According to DFT (r2SCAN), Al4 Ba1 Rh1 Si2 (P4/mmm) has an E above hull of 2 meV/atom, an atomisation energy per atom of 4.46 eV atom⁻¹, a total DOS at the Fermi energy of 0.24 per eV per atom, a γ_band of 4.48 mJ/(mol K²) and a mass per unit volume of 4.40 g/cm^3.
At the r²SCAN+rVV10 level, PbTe (Pm-3m) shows an E above hull of 253 meV/atom, an atomisation energy per atom of 3.04 eV atom⁻¹, a total DOS at the Fermi energy of 0.58 per eV per atom, a γ_band of 2.74 mJ/(mol K²), a mass per unit volume of 8.95 g/cm^3 and a SOC-corrected formation energy of -0.165 eV atom⁻¹. In the lab, PbTe (Fm-3m) shows a cohesive energy of 465 kJ/mol, or 2.41 eV per atom (heats of formation) and a formation enthalpy of -70.6 kJ/mol (at 298 K). In the lab, PbTe (altaite, Fm-3m) shows a density of 8.16 g/cm³ (293 K).
At the PBEsol+DMFT level, L12-ordered CoPt3 shows a Sommerfeld parameter γ of 80.20 mJ/(mol K²).
At the DFT (r2SCAN) level, FeGe2 (P42/mnm) shows an E above hull of 202 meV/atom, an atomisation energy per atom of 3.97 eV atom⁻¹, a total DOS at the Fermi energy of 0.015 per eV per atom, a γ_band of 0.09 mJ/(mol K²) and a mass per unit volume of 6.71 g/cm^3. Experiment gives FeGe2 (tetragonal, I4/mcm) a density of 7.7 g/cm³.
At the DFT (r2SCAN) level, Os2 Si2 Tm1 (I4/mmm) (remark: 4f levels left out) shows an E above hull of 0.0 meV/atom, a total DOS at the Fermi energy of 0.53 per eV per atom, a γ_band of 6.20 mJ/(mol K²), a mass per unit volume of 12.29 g/cm^3 and a SOC-corrected formation energy of -0.782 eV atom⁻¹.
At the DFT (r2SCAN) level, Sr2CoGaN (P4/mmm) shows an E above hull of 116 meV/atom, an atomisation energy per atom of 3.64 eV atom⁻¹, a total DOS at the Fermi energy of 0.39 per eV per atom, a γ_band of 4.55 mJ/(mol K²) and a mass per unit volume of 4.86 g/cm^3.
At the DFT (r2SCAN) level, Co3Sn2 with Au substituted for 1 of the 12 Co atoms shows a ΔV/V on formation from the elements of -11.0 %, an energy of formation ΔE_f of 0.0343 eV/atom and a ΔE vs. competing phases of 0.067 eV/atom.
At the PBEsol+DMFT level, C1 Ti6 (P-31m) (with the lattice vectors of Hf6C) shows a Sommerfeld parameter γ of 22.785 mJ/(mol K²).